Al2 Nb1 Zn1 (No. 119); r2SCAN; ωp: 4.27 eV; root-mean-square Fermi velocity: 5.56 ×10⁵ m/s; ρλ: 15.6 ×10⁻¹⁶ Ω m²; minimum plasma frequency: 4.20 eV; maximum plasma frequency: 4.40 eV; product of resistivity and electron mean free path along the most favourable axis: 14.3 ×10⁻¹⁶ Ω m²
hexagonal lanthana, H_{i} defect; PBE0; charge-state transition level (+/-) referenced to the VBM: 3.72 eV
gray As (R-3m); BEEF-vdW (remark: it relaxed far from the starting structure); polycrystalline shear modulus G: 10.3 GPa; Young's modulus of a randomly oriented polycrystal: 25.4 GPa; Poisson's ratio of a randomly oriented polycrystal: 0.234; elastic stiffness constant C11: 90.9 GPa; elastic stiffness constant C12: 14.5 GPa; elastic stiffness constant C13: 3.5 GPa; vs lab value: Young's modulus = 39 GPa, C11 = 130.2 GPa (single crystal, ultrasonic pulse echo), C12 = 19.7 GPa (α-As), C13 = 62.3 GPa (α-As)
Al2 C3 N6 (No. 167); HSE06; ε_inf: 3.50; optical refractive index: 1.87; birefringence: 0.539; reflectivity below the band gap: 0.092; electronic part of the polarisability (αel): 12.7 Å³ per formula unit